r2SCAN+rVV10 gives Y3Br4 (P21/m) a V/N of 30.1 Å^3/atom. DFT (r2SCAN) gives Cs3RbSn4 (Cc) a calculated band gap Eg of 1.35 eV. r2SCAN+rVV10 predicts that CaY2Te2Br4 (C2/m) has a theoretical density of 4.26 g/cm³, a ΔE vs. competing phases of 26 meV atom⁻¹ and a cohesive energy of 4.42 eV atom⁻¹. DFT (r2SCAN) gives IrAu3Zn4 (Pmm2) a theoretical density of 14.39 g/cm³, a cohesive energy of 3.13 eV atom⁻¹ and a DOS at the Fermi level of 0.239 per eV per atom. DFT (PBE) predicts that CsAu (Pm-3m) (ε_[001] = -1.2%, uniaxial) (remark: doubtful) has a CBM effective mass of 0.23 m_0. DFT (PBE) gives CdSe (Cmc21) a V/N of 29.9 Å^3/atom. Experiment gives CdSe (P63mc) a volume of 28.05 Å³/atom (diffraction). DFT (PBEsol) predicts that rutile (TiO2) (ε_[001] = -1%, uniaxial) has a static dielectric constant κ of 302.3. Measurements on unstrained TiO2 (rutile, P42/mnm) find a static permittivity of 173 (single crystal, along the principal crystal axis). r2SCAN+rVV10 gives Rb2TlAgCl6 (Fm-3m) a total magnetic moment per atom of 0.00 Bohr magnetons per atom. DFT (r2SCAN) predicts that CeScGe (I4/mmm) has a theoretical density of 5.66 g/cm³, a ΔE vs. competing phases of -16 meV atom⁻¹, a cohesive energy of 4.74 eV atom⁻¹ and a DOS at the Fermi level of 0.69 per eV per atom. DFT (PBE) gives LiScPd2 (Fm-3m) a heat of formation of -0.73 eV atom⁻¹. hybrid DFT (HSE06) gives Pb5Ta4O15 (R-3m) a V/N of 14.1 Å^3/atom. the Bethe-Salpeter equation (on r2SCAN's bands, from G0W0's gap) predicts that Hf3GeO8 (I-42m) (gap: G0W0) has a calculated first bright exciton energy (based on the G0W0 gap) of 6.58 eV. DFT (r2SCAN) gives ZrCu2P2 (P-3m1) a theoretical density of 6.05 g/cm³, a ΔE vs. competing phases of -78 meV atom⁻¹, a cohesive energy of 4.83 eV atom⁻¹ and a DOS at the Fermi level of 0.12 per eV per atom. hybrid DFT (HSE06) gives LuSbO4 (C2/c) a calculated band gap Eg of 3.95 eV. DFT (PBEsol) predicts that Be2SeS (P-4m2) (2 + 2 superlattice) has an orientation-averaged phonon thermal conductivity at 300 K of 68.18 W/mK, an in-plane (⊥ c) lattice thermal conductivity at 300 K of 77.77 W/mK, a lattice thermal conductivity in the c direction at 300 K of 49.01 W/mK and a directionally averaged lattice thermal conductivity at 300 K without isotope scattering of 94.50 W/mK. r2SCAN+U predicts that LiMg2Mn3O8 (Cm) has a calculated smallest direct gap of 1.26 eV. DFT (r2SCAN) gives α-quartz BeF2 a V/N of 10.8 Å^3/atom. As measured, BeF2 (P3121) has a volume of 11.21 Å³/atom (100 K, diffraction). SevenNet-l3i5 (machine-learned potential) gives alpha-BeSO4 (+2% equibiaxial strain in (001), other strain components zero) a strain energy per atom of 1.793 meV atom⁻¹ and a mean in-plane stress (negative in compression) of 1.139 GPa. DFT (r2SCAN) gives CrVO4-type TiSiO4 a bulk modulus B of 126 GPa. HSEsol gives Al2TeS2 (I41md) a total magnetic moment per atom of 0.00 Bohr magnetons per atom. HSE06@PBE predicts that Nb2O5 (Cmmm) (-1.2% uniaxial strain along [100]) has a calculated lowest direct band-gap energy E_dir of 4.087 eV. Experiment gives unstrained Nb2O5 (orthorhombic, Pbam) a band gap of 3.5 eV. r2SCAN predicts that 4H-SiC grown at T = 2100 °C with anion share 1 and doped with Al to 10^20.2 cm^-3 has a log₁₀ of the hole density in cm⁻³ of 19.77 and a supersaturation of the dopant of -0.381 eV. r2SCAN+rVV10 predicts that Tl2HfSnSe4 (C2/c) has a total magnetic moment per atom of 0.00 Bohr magnetons per atom. DFT (r2SCAN) gives NaBC4O8 (Cmcm) a total magnetic moment per atom of 0.00 Bohr magnetons per atom.